DFT results

r²SCAN shifted to the HSE06 gap + spin-orbit coupling predicts that Ca$_{3}$BiP (Pmmn) has a refractive index extrapolated to infinite wavelength of 3.06, an optical dielectric constant of 9.35, a refractive index at 589 nm of 3.65, a Δn(λ → ∞) of 0.189, an optical birefringence at 589 nm of 0.461 and an absorption threshold for vertical transitions at α = 1 μm⁻¹ of 1.35 eV. r2SCAN meta-GGA predicts that Y$_{4}$RuIn (F$\bar{4}$3m) has an Y 4d partial density of states at the Fermi level per eV per Y atom of 0.74, a Ru 4d partial density of states at the Fermi level per eV per Ru atom of 0.41, an In 5s partial density of states at the Fermi level per eV per In atom of 0.010 and an In 5p partial density of states at the Fermi level per eV per In atom of 0.41. r²SCAN+rVV10 gives YZrSb$_{2}$ (R$\bar{3}$m) an avg. Bader charge (Y) of 1.68 e, an avg. Bader charge (Zr) of 1.54 e and an avg. Bader charge (Sb) of -1.61 e. HSE06 hybrid DFT gives KIn$_{3}$Cr$_{2}$O$_{8}$(OH)$_{6}$ (R$\bar{3}$m) a calculated E$_{g}$ of 4.1 eV. r2SCAN meta-GGA gives BaV$_{2}$Sb$_{2}$ (Pmm2) a largest atom-resolved magnetic moment of 1.91 Bohr magnetons, a saturation magnetisation μ_0M_s of 0.00 T and an absolute value of the spin polarization at E$_{F}$ of 0.00 %. GGA-PBEsol gives Cr$_{3}$AgSe$_{8}$ (C2/m) a formation energy from the elements of -0.1 eV per atom. r2SCAN meta-GGA predicts that Cu2SnTe3 (Imm2) (+0.8% biaxial strain in the (001) plane) has a softest optical mode frequency at q = 0 (negative if unstable) of 47.97 cm⁻¹. r2SCAN meta-GGA gives AlPS$_{4}$ (I$\bar{4}$) an elastic stiffness constant C$_{11}$ of 49.7 GPa, an elastic stiffness constant C$_{12}$ of 1.6 GPa, an elastic stiffness constant C$_{13}$ of 25.6 GPa, an elastic stiffness constant C$_{33}$ of 46.4 GPa, an elastic stiffness constant C$_{44}$ of 29.7 GPa and an elastic stiffness constant C$_{66}$ of 15.6 GPa. r2SCAN meta-GGA gives Pa$_{2}$O$_{4}$F (R$\bar{3}$m) an ε′(633 nm) of 3.8 and an Im(ε) at 633 nm of 0.24. r2SCAN meta-GGA predicts that the 119Sn nuclear gamma resonance (NGR) spectrum of CsSnPO$_{4}$ (Pnma) has a tin isomer shift referenced to SnO$_{2}$ or CaSnO$_{3}$ of 3.08 mm/s, a QS(Sn) of 1.99 mm/s, an electric field gradient V$_{zz}$ at Sn of -24.0 ×10²¹ V/m² and an asymmetry parameter of the electric field gradient at Sn of 0.04. r2SCAN meta-GGA predicts that MgCd$_{2}$S$_{3}$ (Cmc2$_{1}$) (remark: signs depend on the cell's orientation) has an electro-optic coefficient r$_{33}$ of -2.16 pm/V, an electro-optic coefficient r$_{23}$ of 1.19 pm/V, an electro-optic coefficient r$_{42}$ of 1.14 pm/V, an electro-optic coefficient r$_{51}$ of 1.04 pm/V and an electro-optic coefficient r$_{13}$ of 1.01 pm/V. r²SCAN, against HSE06's band edges predicts that a Hg-for-Al substitution ($\mathrm{Hg_{Al}}$) in InAl$_{3}$P$_{4}$ (P$\bar{4}$3m) has a donor level below the CBM of 2.13 eV, a defect acceptor level above the valence band edge of 0.64 eV, an ionisation energy of the defect's deepest level with respect to the closer band edge of 0.64 eV, a peak emission energy E$_{em}$ of the defect of 1.66 eV and a classical capture barrier height in the configuration coordinate diagram of 6.29 eV. r2SCAN meta-GGA predicts that La$_{2}$FeSn$_{2}$ (C2/m) has a magnitude of m$_{s}$(Fe) with SOC of 2.98 Bohr magnetons. r²SCAN+rVV10 gives AgBSe$_{2}$ (P$\bar{1}$) a formation energy from the elements of 0.0 eV per atom. r²SCAN with HSE06 band edges predicts that Na on the Zn site ($\mathrm{Na_{Zn}}$) in RbNaZn$_{2}$P$_{2}$ (P$\bar{3}$m1) (at the chemical potential limit most favorable to the defect) (remark: further charges may be stable) has a ΔH$_{f}$ (E$_{F}$ = E$_{VBM}$ + E$_{g}$/2) of 1.26 eV. r²SCAN+rVV10 gives Sc4In2O9 (P-3c1) a magnetic moment per atom of 0.0 μB/atom. r²SCAN+rVV10 gives GaN (0001)A [P6$_{3}$mc] deposited on ZrS$_{2}$ (0001) [P$\bar{3}$m1] a separation work of 1.36 J m⁻², a shortest nearest-neighbour distance across the interface of 1.68 Å and a dipole-induced potential shift at the interface of -0.75 eV. r²SCAN+rVV10 gives KAl$_{2}$Br$_{7}$ (P2$_{1}$/c) an elastic stiffness constant C$_{44}$ of 5.1 GPa, an elastic stiffness constant C$_{55}$ of 4.9 GPa, an elastic stiffness constant C$_{66}$ of 3.4 GPa, an elastic stiffness constant C$_{15}$ of 1.5 GPa, an elastic stiffness constant C$_{25}$ of -1.9 GPa and an elastic stiffness constant C$_{35}$ of 2.6 GPa. r2SCAN meta-GGA predicts that K$_{2}$CuRhCl$_{6}$ (Fm$\bar{3}$m) has a calculated direct band gap of 0.79 eV. r2SCAN meta-GGA predicts that ZrPdZn (Cmcm) has an electric field gradient V$_{zz}$ at Zr of 1.60 ×10²¹ V/m², an asymmetry parameter of the electric field gradient at Zr of 0.62, a Zr quadrupolar coupling magnitude of 6.81 MHz, a highest-frequency Zr NQR line of 1.92 MHz, an electric field gradient V$_{zz}$ at Pd of -5.89 ×10²¹ V/m² and an asymmetry parameter of the electric field gradient at Pd of 0.41. GGA-PBEsol predicts that LaFe6Pd2TlSb24 (Fd-3) has a formation energy from the elements of -0.3 eV per atom. HSE06 hybrid DFT predicts that low-cristobalite GaPO$_{4}$ has a calculated direct band gap of 6.63 eV and a calculated E$_{g}$ (with SOC) of 6.62 eV. Measurements on GaPO4 (P3121) find a band gap of 7.1 eV. r²SCAN+rVV10 gives a (201)-oriented K$_{2}$ZnV$_{2}$O$_{7}$ surface (P$\bar{4}$2$_{1}$m) a surface energy per unit area of 0.6 J m⁻². r2SCAN meta-GGA gives NiTiSnS3 (P21/m) an E above hull of 96 meV per atom, a cohesive energy E$_{c}$ of 4.45 eV per atom, a ρ of 4.68 g/cm3 and a ΔH$_{f}$ (incl. SOC) of -0.870 eV per atom. GGA-PBEsol predicts that NaLiSrSiO$_{4}$ (I$\bar{4}$) (biaxially strained by -2% in the (001) plane) (remark: without LO-TO splitting) has a highest Γ-point phonon frequency of 865 cm⁻¹. r²SCAN+U shifted to the HSE06 gap predicts that RaSr$_{3}$Mn$_{4}$O$_{12}$ (P$\bar{6}$m2) has a refractive index extrapolated to infinite wavelength of 2.30, an optical dielectric constant of 5.30, a refractive index at 589 nm of 2.42, a Δn(λ → ∞) of 0.135, an optical birefringence at 589 nm of 0.167 and a V-number of 13. r²SCAN+rVV10 gives NdS (100) [Fm$\bar{3}$m] deposited on La$_{2}$O$_{3}$ (0001) [P$\bar{3}$m1] (remark: this method failed a lab check: work of separation) a separation work of 0.84 J m⁻². r2SCAN meta-GGA predicts that Mg$_{3}$Rh$_{3}$Zn$_{2}$B (P$\bar{6}$2m) has a reflectance dip wavelength of 520 nm and a dip reflectance of 47 %. GGA-PBEsol predicts that CsTiTe2 (C2/c) (remark: doubtful: the gap is so narrow that the bands may be inverted) has an orientationally averaged effective hole mass (harmonic average) of 2.927 m_0. r2SCAN meta-GGA gives Ba2NH (R-3m) a density of states effective mass for electrons of 2.0 m_0, a N$_{C}$ (300 K) of 6.9e+19 cm^-3, an E$_{CB2}$ − E$_{CB1}$ of 1.14 eV, a hole effective mass of 1.3 m_0, a hole DOS mass m$_{dh}$ of 6.3 m_0 and an effective DOS N$_{v}$ (T = 300 K) of 3.9e+20 cm^-3. r²SCAN+rVV10 with HSE06 band edges predicts that Ti on Si's site in SiS2 (P21/c) has an ε(1+/0) − E$_{v}$ of 0.11 eV, a donor ionization energy (1+/0) of 3.97 eV, an acceptor ionization energy (0/1−) of 3.02 eV and an E$_{c}$ − ε(0/1−) of 1.07 eV. r²SCAN+D3(BJ) gives Y2N (R-3m) a softest optical mode frequency at q = 0 (negative if unstable) of 33.68 cm⁻¹.